DFT results

We ran DFT-r2SCAN on Rb2PtF4Cl2 (space group I4/mmm) (remark: doubtful: two programs disagree under PBEsol) and found that its c is 8.210 angstrom.
We ran DFT-HSE06 on PbO$_2$ (lead oxide) (space group I4/m, No. 87) (-3% [110] uniaxial strain) and found that its c is 3.360 angstrom, its volumetric mass density is 7.702 g/cc, its ⟨d$_{NN}$⟩ is 2.148 angstrom, its shortest Pb–neighbor distance in the first coordination shell is 2.136 angstrom, its longest Pb–X distance (X = first-shell neighbor) is 2.202 angstrom and its ⟨ε$_⊥$⟩ is 0.960 %. Measurements on unstrained PbO2 (P42/mnm) find a density of 9.38 g/cm³ (given as specific gravity).
When CaCu5-type Pt$_5$Sr (+1.2% (10$\bar{1}$0) biaxial strain) is calculated with DFT-r2SCAN, the c is 4.411 angstrom, the volumetric mass density is 15.55 g/cc, the ⟨d$_{NN}$⟩ is 2.771 angstrom, the shortest Sr–neighbor distance in the first coordination shell is 3.112 angstrom, the longest Sr–X distance (X = first-shell neighbor) is 3.531 angstrom and the lattice strain Δd/d$_0$ of the (10$\bar{1}$0) planes is -1.130 %. As measured, unstrained Pt5Sr (Cu5Ca type, P6/mmm) has a density of 16.14 g/cm³. As measured, unstrained Pt5Sr (P6/mmm) has a = 5.397, c = 4.364 Å (diffraction).
When Bi2O2Se (space group I4/mmm) (-1.6% uniaxial strain along [100]) is calculated with DFT-HSE06, the c is 12.29 angstrom, the volumetric mass density is 9.610 g/cc, the ⟨d$_{NN}$⟩ is 2.491 angstrom, the shortest Se–neighbor distance in the first coordination shell is 3.273 angstrom, the longest Se–X distance (X = first-shell neighbor) is 3.901 angstrom and the ⟨ε$_⊥$⟩ is 0.489 %. In the lab, unstrained Bi2O2Se (tetragonal layered, I4/mmm) shows a = 3.88, c = 12.16 Å.
We ran DFT-PBEsol on FeCo$_2$Ga$_4$ intermetallic (space group I4/mmm, No. 139) (+1.2% (001) biaxial strain) (remark: doubtful) and found that its c is 5.614 angstrom.
When FeIr$_3$ intermetallic (space group P4/mmm, No. 123) (+0.75% (001) biaxial strain) is calculated with DFT-PBEsol, the c is 3.791 angstrom, the volumetric mass density is 19.48 g/cc, the ⟨d$_{NN}$⟩ is 2.665 angstrom, the shortest Ir–neighbor distance in the first coordination shell is 2.665 angstrom, the longest Ir–X distance (X = first-shell neighbor) is 2.683 angstrom and the lattice strain Δd/d$_0$ of the (001) planes is -0.630 %. As measured, unstrained FeIr3 (chengdeite, Pm-3m) has a density of 19.3 g/cm³ (X-ray density).
We ran DFT-HSE06 on ZnSe (space group P42/mnm) (+1.5% biaxial strain in the (100) plane) and found that its c is 4.109 angstrom, its volumetric mass density is 4.868 g/cc, its ⟨d$_{NN}$⟩ is 2.461 angstrom, its shortest Zn–neighbor distance in the first coordination shell is 2.461 angstrom, its longest Zn–X distance (X = first-shell neighbor) is 2.523 angstrom and its lattice strain Δd/d$_0$ of the (100) planes is -1.978 %. In experiments on unstrained ZnSe (cubic, F-43m), the density is 5.266 g/cm³ (300 K).
We ran DFT-HSE06 on Ag$_2$LiSbS$_4$ (space group I$\bar{4}$, No. 82) (-0.5% [110] uniaxial strain) and found that its c is 11.26 angstrom, its volumetric mass density is 4.171 g/cc, its ⟨d$_{NN}$⟩ is 2.419 angstrom, its shortest Sb–neighbor distance in the first coordination shell is 2.353 angstrom, its longest Sb–X distance (X = first-shell neighbor) is 2.353 angstrom and its ⟨ε$_⊥$⟩ is 0.178 %.